Calculated properties

r2SCAN+rVV10 gives BiSeBr (bismuth selenobromide) (space group Pmn2_1, No. 31) a volume of 31 Å³ per atom.
DFT (r2SCAN) gives LaCdSnSb (space group P4/nmm, No. 129) a volume of 28 Å³ per atom.
r2SCAN0 predicts that CsAlF4 (cesium tetrafluoroaluminate) (space group P4/mmm, No. 123) has a volume of 15 Å³ per atom. In experiments on CsAlF4 (P-62m), the volume is 16.12 Å³/atom (diffraction).
spline MEAM (force field) predicts that W (tungsten) (-1% biaxial strain in the (001) plane) has a volume of 16 Å³ per atom. Experimentally, unstrained W (Im-3m) has a volume of 15.85 Å³/atom (diffraction).
DFT-PBEsol predicts that LuInO3 (space group R-3c, No. 167) has a volume of 14 Å³ per atom.
DFT (r2SCAN) predicts that CsAc(CO3)2 (space group C2/c, No. 15) has a volume of 16 Å³ per atom.
r2SCAN+U gives Fe3SiO5 (space group P-31m, No. 162) a volume of 13 Å³ per atom.
PET-OMAD-S (machine-learned potential) gives WMo2 (space group I4/mmm, No. 139) a volume of 15 Å³ per atom.
DFT (r2SCAN) gives TlLuS2 (space group R-3m) a volume of 25 Å³ per atom.
PET-OMAD-S (machine-learned potential) gives 8H-SiC (space group P63mc) (started as P63mc (form 2)) a volume of 10 Å³ per atom. Experiment gives it a volume of 10.34 Å³/atom (8-layer polytype, diffraction).
PBEsol+D3 predicts that CaGaSiH (space group P3m1) has a volume of 16 Å³ per atom. When it is measured, the volume is 17.26 Å³/atom (diffraction).
DFT (r2SCAN) predicts that L21 ScPt2Sn has a volume of 18 Å³ per atom. Experiment gives ScPt2Sn (Fm-3m) a volume of 17.28 Å³/atom (diffraction).
DFT-PBE gives Ca2ZnSi3N6 (space group P1) a volume of 12 Å³ per atom.
DFT-PBEsol gives GaAl3As4 (space group P3m1) a volume of 23 Å³ per atom.
DFT (LDA) gives Ba2NH (barium nitride hydride) (space group R-3m, No. 166) a volume of 22 Å³ per atom. As measured, it has a volume of 23.97 Å³/atom (293 K, diffraction).
DFT (r2SCAN) gives YIrSi (space group P-6m2, No. 187) a volume of 20 Å³ per atom.